Computed values

With DFT-PBEsol, we obtain for VAl2 (#191) an average volume per atom of 14 Å³/atom.
Calculations on Cr8NiZn (#99) (ISPIN = 1) with DFT-PBE yield a bulk modulus B0 of 222 GPa.
With DFT-PBE, we obtain for TiNb2InB4 (P-6m2) a ΔEf of -0.7 eV per atom.
With DFT-r2SCAN, we obtain for ZrCrSi (#62) a largest atomic magnetic moment of 2.72 μB, a magnetization of 0.00 T, an absolute value of the spin polarization at EF of 0.0 % and an energy change from FM to the most stable non-FM ordering of -217 meV per magnetic atom.
Calculations on Sc3Hf (#187) with DFT-PBE yield a largest atomic magnetic moment of 0.34 μB, a magnetization of 0.12 T, an absolute value of the spin polarization at EF of 3 % and an energy change from FM to the most stable non-FM ordering of 0.0 meV per magnetic atom.
With DFT-PBEsol, we obtain for hafnium titanate (#26) (-0.75% (100) biaxial strain) a static k value of 17. When unstrained HfTiO4 (alloy, Pbcn) is measured, the static permittivity is 33 (293 K, dielectric measurement at 1 kHz).
With r2SCAN+rVV10, we obtain for Ba2NiTiO5 (#123) (ISPIN = 1) an average volume per atom of 13 Å³/atom.
With DFT-PBE, we obtain for CaSn (Cmcm) a DOS within ~0.2 eV of EF of 0.486 states/eV per atom.
Calculations on As2SeS2 (#14) with DFT-HSE06 yield a calculated direct gap Eg^dir of 2.62 eV.
With DFT-r2SCAN, we obtain for Ta5Zn18 (I4mm) a ΔEf of -0.1 eV per atom.
Calculations on NaCl-type barium sulfide (+0.5% (001) biaxial strain) with DFT-PBEsol yield an average volume per atom of 32 Å³/atom. In experiments on unstrained BaS (Fm-3m), the volume is 32.58 Å³/atom (diffraction).
With PBEsol, at the excited state's structure, we obtain for NaYSi2N4 (#82) a depth of the Ce³⁺ 5d level below the conduction band minimum of 0.87 eV.
With revPBE, we obtain for cesium hexaiodostannate (#225) (remark: doubtful) a hole eff. mass (directional harmonic avg.) of 1.459 m_0.
With MACE-MPA-0 (machine-learned potential), we obtain for L12 TaCo3 a minimum optical phonon frequency ω_min at the Γ point (imaginary modes negative) of 140.7 cm-1.
With PBE+D3(BJ), we obtain for a two-dimensional structure of aurivilliusite (Hg2OI) (1-layer) (remark: doubtful: the cell's symmetry or starting geometry may have kept it from a lower structure) a cleavage energy of 0.4 J/m2.
Calculations on a two-dimensional structure of PdNb2S3Se3 (#8) (2-layer stack) with r2SCAN+D3(BJ) yield a cleavage energy of 0.5 J/m2.
Calculations on BaCo3O6 (#176) (transition: Néel) with r2SCAN linear response, mean field yield a mean-field Néel temperature T_N from linear-response theory of 89 K.
Calculations on LaCo3Ni2 (#191) (j: 1.1, double counting: fixed, kelvin: 600) with PBEsol+DMFT at 600 K with J = 1.1 eV and a fixed double counting, paramagnetic yield a band gap of the paramagnetic state from DMFT of 0.0 eV, a m*/m_DFT from DMFT of 2.7, a coefficient of the T-linear electronic heat capacity per formula unit in DMFT of 121.6 mJ/(mol K²), a largest long-lived local moment along one axis in paramagnetic DMFT of 1.1 μB and a largest instantaneous local magnetic moment along one axis from DMFT of 1.72 μB.
With PBE+U, we obtain for FeZnGeO4 (#62) a magnetic moment of 0.0 μB/atom.
Calculations on Ca2CdAs2 (#36) with DFT-r2SCAN yield a ΔEf of -1.1 eV per atom.
Calculations on wurtzite GaN (P63mc) (at 4 GPa) with PBEsol+D3(BJ) yield an average volume per atom of 11 Å³/atom. Experiment gives GaN (P63mc) at ambient pressure a volume of 11.52 Å³/atom (diffraction).
With the learned potential PET-MAD, at its own relaxed structure and not DFT's, we obtain for copper gallium sulfide (#8) an average atomic volume calculated with a machine-learning force field (MLFF) of 18.68 Å³/atom, a formation energy calculated with a machine-learned force field (MLFF) of -0.684 eV per atom and a ΔE above competing phases (ML potential) of 27 meV atom⁻¹. Measurements on CuGaS2 (I-42d) find a volume of 18.72 Å³/atom (diffraction).
Calculations on SrAuO2 (P4/mmm) with r2SCAN+rVV10 yield a photon-energy span of the optically clear window above the lowest-lying plasmon mode of 0.11 eV, a spectral bandwidth of optical hyperbolicity of 1.90 eV, a C* value in CIELAB colour space of 39, a lightness index L* of 65, an a* of 37 and a b* value of 13.
With DFT (LDA), we obtain for Cs3BrI2 (P4/mmm) (+1.5% biaxial strain in the (001) plane, other dimensions held) a minimum optical phonon frequency ω_min at the Γ point (imaginary modes negative) of 28.41 cm-1.
Calculations on galena (lead(II) sulfide) (+3% (001) biaxial strain) with DFT-PBEsol yield a minimum optical phonon frequency ω_min at the Γ point (imaginary modes negative) of -49.03 cm-1.
With GFN1-xTB (tight binding), we obtain for fluorite-type cobalt disilicide a minimum optical phonon frequency ω_min at the Γ point (imaginary modes negative) of 309.0 cm-1.
With DFT-r2SCAN, we obtain for CsHgSbSe3 (#63) a D_calc of 5.97 g cm⁻³, a formation energy ΔEcp relative to the most competing phases of 44 meV atom⁻¹ and a crystal binding energy relative to isolated atoms of 2.49 eV per atom.
With DFT-r2SCAN, we obtain for Ge3Si7O20 (#82) a ΔEf of -2.6 eV per atom.
With PET-OMAD-S (machine-learned potential), we obtain for hexagonal lanthanum oxysulfide an average volume per atom of 20 Å³/atom. In experiments on La2O2S (P-3m1), the volume is 19.70 Å³/atom (diffraction).
Calculations on molybdenite (molybdenum disulphide) (#194) with r2SCAN+rVV10 yield a D_calc of 4.86 g cm⁻³, a formation energy ΔEcp relative to the most competing phases of 5 meV atom⁻¹ and a crystal binding energy relative to isolated atoms of 5.04 eV per atom. Measurements on it find a density of 5 g/cm³ (molybdenite) and a cohesive energy of 5.18 eV per atom.
With r2SCAN+U, we obtain for YCrSiO5 (C2/c) a magnetic moment of 0.0 μB/atom.
Calculations on Ba3InO (#221) with r2SCAN+rVV10 yield a magnetic moment of 0.1 μB/atom.